{"formula": "CuTe2 (pyrite, Pa-3, Z = 4, synthesized under high pressure)", "source": "measured", "conventional cell volume [Å³]": 288.1}
{"formula": "DySiPt (Pnma, 12 atoms per cell, diffraction)", "source": "measured", "conventional cell volume [Å³]": 219.1}
{"formula": "Ag3Sb (Pmm2, Z = 1, diffraction)", "source": "measured", "conventional cell volume [Å³]": 75.3}
{"formula": "BaNd2In2O7 (two-layer Ruddlesden-Popper, tetragonal, P42/mnm, Z = 4, powder XRD)", "source": "measured", "conventional cell volume [Å³]": 710.5}